{"compound": "FeSeI", "space_group": "No. 24", "method": "r²SCAN+rVV10", "calculated energy band gap [eV]": 0.57}
{"compound": "BiTaO4 (bismuth tantalate)", "space_group": "No. 14", "method": "r²SCAN", "ΔEf [eV/atom]": -2.41}
{"compound": "Gd2Th5O13", "space_group": "P1", "method": "r²SCAN, fully quasi-harmonic", "αV/3 at room temperature (r2SCAN, full QHA) [10⁻⁶/K]": 8.9}
{"compound": "SrCuAl2", "space_group": "No. 63", "method": "r²SCAN", "ρ_calc [g/cm3]": 3.93, "cohesive energy Ec [eV/atom]": 3.55, "DOS at EF [per eV per atom]": 0.40}
{"compound": "WMo3O8", "space_group": "No. 1", "method": "r²SCAN", "magnetic moment per atom [Bohr magnetons per atom]": 0.01}
{"compound": "HBO", "space_group": "No. 29", "method": "r²SCAN", "ρ_calc [g/cm3]": 1.81, "E_hull (compound itself excluded from the hull) [meV per atom]": 20, "cohesive energy Ec [eV/atom]": 5.20}
{"compound": "rock-salt SrSe", "space_group": "Fm-3m", "system": "+2.25% shear strain between [001] and [110]", "method": "PET-OMAD-S (machine-learned potential)", "energy relative to the unstrained structure [meV per atom]": 0.912, "τ [GPa]": 0.431}
{"compound": "LaPd2Be2C", "space_group": "No. 139", "method": "r²SCAN", "ρph(300 K) along the best-conducting direction (r2SCAN) [μΩ-cm]": 7.63, "resistivity anisotropy ρ_max/ρ_min (r2SCAN)": 8.62, "phonon-limited resistivity at 77 K from the Ziman formula (r2SCAN) [μΩ-cm]": 1.47, "temperature coefficient of resistivity (TCR) due to electron-phonon scattering at room temperature, calculated with r2SCAN [% per K]": 0.41, "Drude relaxation time at room temperature (r2SCAN) [fs]": 27.6, "Drude plasma frequency calculated with r2SCAN [eV]": 4.05}
{"compound": "MnSiN2 (manganese silicon nitride)", "space_group": "No. 33", "system": "start: HSE06", "method": "spin-polarised G₀W₀@HSE06 (with PBEsol+U's spin-orbit coupling added)", "HSE06+G0W0 band gap with spin-orbit coupling [eV]": 4.28, "CBM spin splitting (G0W0+SOC, HSE06 starting point) [eV]": 0.00, "onset of unoccupied d states measured from EC (G0W0+SOC, HSE06 starting point) [eV]": 0.51}
{"compound": "PdNb2Se5", "space_group": "C2/m", "method": "r²SCAN+rVV10", "magnetic moment per atom [Bohr magnetons per atom]": 0.00}
{"compound": "ZnO (zinc oxide)", "measured": "density 5.61 g/cm³ (zincite), cohesive energy 728.18 kJ/mol (atomisation enthalpy at 298 K)", "method": "r²SCAN", "ρ_calc [g/cm3]": 5.72, "E_hull (compound itself excluded from the hull) [meV per atom]": -971, "cohesive energy Ec [eV/atom]": 3.79}
{"compound": "BiSb(PO4)2", "space_group": "No. 6", "method": "r²SCAN", "atomic volume [A^3/atom]": 13.7}
{"compound": "beta-BiI", "space_group": "C2/m", "method": "r²SCAN+D4", "ρ_calc [g/cm3]": 6.73, "E_hull (compound itself excluded from the hull) [meV per atom]": 10}
{"compound": "rutile manganese(II) fluoride", "measured": "ordered moment 5 μB (rutile, for Mn)", "method": "r²SCAN+U", "largest site-resolved magnetic moment [μ_B]": 4.26, "μ0M [T]": 0.00, "lowest energy among non-FM spin configurations, referenced to FM [meV per magnetic atom]": -18.3}
{"compound": "TaWMo2P4", "space_group": "No. 25", "method": "r²SCAN+rVV10", "D(E) averaged from about 0.2 eV below to about 0.2 eV above EF [states/eV per atom]": 0.414}
{"compound": "Ruddlesden-Popper Sr2TiO4", "space_group": "I4/mmm", "system": "-1% uniaxial strain along [001]", "method": "GGA-PBEsol", "mean lateral strain ε_lat [%]": 0.264}
{"compound": "LiMn2TaO6", "space_group": "P312", "method": "r²SCAN", "ρ_calc [g/cm3]": 6.11, "cohesive energy Ec [eV/atom]": 5.76}
{"compound": "Li3Ti4F18", "space_group": "No. 148", "method": "r²SCAN", "calculated minimum direct band gap [eV]": 0.49}
{"compound": "ScRuSb", "space_group": "No. 216", "method": "linear response in PBEsol", "electron-phonon coupling constant": 1.05}
{"compound": "NbSbO4", "space_group": "No. 52", "measured": "NbSbO4 (stibiocolumbite, Pna21): density 5.728 g/cm³ (calculated from X-ray cell)", "method": "r²SCAN", "ρ_calc [g/cm3]": 5.58, "E_hull (compound itself excluded from the hull) [meV per atom]": -30, "cohesive energy Ec [eV/atom]": 5.69}
{"compound": "D03 LaMg3", "measured": "volume 26.29 Å³/atom (diffraction)", "method": "r²SCAN", "atomic volume [A^3/atom]": 26.4}
{"compound": "CsCuHfTe3", "space_group": "No. 63", "method": "r²SCAN", "ρ_calc [g/cm3]": 6.42, "E_hull (compound itself excluded from the hull) [meV per atom]": -15, "cohesive energy Ec [eV/atom]": 3.89, "DOS at EF [per eV per atom]": 0.02}
{"compound": "BeMoO4", "space_group": "F-43m", "method": "GGA-PBEsol", "electron effective mass m* [mₑ]": 4.02}
{"compound": "MgZn2SSe2", "space_group": "No. 119", "method": "HSE06@PBE", "calculated minimum direct band gap [eV]": 2.993}
{"compound": "LaPdGe2", "space_group": "Cmcm", "method": "r²SCAN", "shear modulus [GPa]": 42.2, "tensile modulus [GPa]": 111}
{"compound": "RuPtP", "space_group": "No. 216", "method": "r²SCAN", "bulk resistivity at room temperature [μΩ-cm]": 4.8}
{"compound": "MoPo3O9", "space_group": "No. 148", "method": "r²SCAN", "high-frequency dielectric constant": 6.57}
{"compound": "alpha-scandium", "measured": "a = 3.308, c = 5.265 Å (hcp, 293 K), density 2.99 g/cm³ (hex)", "method": "GGA-PBEsol", "cell length a [Å]": 3.277, "c-axis lattice parameter [Å]": 5.082, "ρ_calc [g/cm3]": 3.158, "average nearest-neighbour interatomic distance [Å]": 3.168, "minimum distance from Sc to its nearest neighbors [Å]": 3.168, "distance from Sc to its farthest first-shell neighbor [Å]": 3.277}
{"compound": "FeBrCl2", "space_group": "C2/m", "method": "r²SCAN+rVV10", "atomic volume [A^3/atom]": 24.3}
{"compound": "K2AuSb", "space_group": "No. 63", "method": "GW (G₀W₀@r²SCAN)", "calculated energy band gap [eV]": 1.87}
{"compound": "Ta2BSe2", "space_group": "No. 166", "method": "r²SCAN+rVV10, for the best-conducting or the mean polarisation", "lowest plasmon energy for the electric field along the most conductive direction or averaged over directions [eV]": 21.87}
{"compound": "GaAl4As3Sb2", "space_group": "R3m", "system": "(11-20) surface, 6.2 Å film", "method": "HSE", "calculated minimum direct band gap [eV]": 0.807}